Crystal, Symmetry, Case, Functional, Remark, Highest phonon wavenumber at q = 0 (without LO–TO splitting) [1/cm], measured
Ti2MnPt2CuMg2, P-4m2, -, GGA-PBEsol, without LO-TO splitting, 350, -
cubic CaLaPdAu, "F-43m, #216", -, GGA-PBEsol, without LO-TO splitting, 178, -
In2Cu2BiSb, P-4m2, -, PET-MAD-S 1.6 (machine-learned potential), without LO-TO splitting, 143, -
Ba2ZrSe2S2, I4/mmm, -, r²SCAN+rVV10, without LO-TO splitting, 352, -
trigonal Ba3P2 (tribarium diphosphide), "P-3m1, #164", -, PET-OMAD-S (machine-learned potential), without LO-TO splitting, 199, -
double perovskite Ba2YSbO6, Fm-3m, -, PET-OMAD-S (machine-learned potential), without LO-TO splitting, 732, -
cubic ScRuNiIn, "F-43m, #216", -, BLYP, without LO-TO splitting, 204, -
rhombohedral ordered Ga0.25Al0.75N, "R-3m, #166", +0.75% uniaxial strain along [1-100], r2SCAN meta-GGA, without LO-TO splitting, 833, -
tetragonal barium metatitanate, "P4mm, #99", -, r2SCAN meta-GGA, without LO-TO splitting, 555, "highest zone-centre phonon = 520 cm⁻¹ (tetragonal perovskite, powder, 300 K, Raman spectroscopy)"
monoclinic MgWO4 (magnesium wolframate), "C2, #5", -, r²SCANh, without LO-TO splitting, 988, "MgWO4 (wolframite, P2/c): highest zone-centre phonon = 916.8 cm⁻¹ (298 K, highest Raman-active mode, Ag; infrared modes not listed, Raman spectroscopy)"
trigonal HfW2O8 (hafnium tungstate), "P-3m1, #164", "+1.6% biaxial strain in the (0001) plane, other dimensions held", rVV10, doubtful: it relaxed to a cell whose proportions differ from the given one's by over 8%; without LO-TO splitting, 989, -
LaPtO3, Pbcm, -, r2SCAN meta-GGA, without LO-TO splitting, 674, -
tetragonal CaPtSiGe2, "I4mm, #107", +1.2% biaxial strain in the (110) plane, PET-OMat-S (machine-learned potential), without LO-TO splitting, 346, -
TiGeS2Se2, C2/m, on the lattice of SiGeS2Se2, rVV10, without LO-TO splitting, 352, -
Ga7P3As2Sb2, R3m, +3.6% shear strain between [11-20] and [0001], GGA-PBEsol, without LO-TO splitting, 360, -
tetragonal ScZrSi2P2, "P4mm, #99", on the lattice of ScZrSi2As2, GGA-PBEsol, without LO-TO splitting, 314, -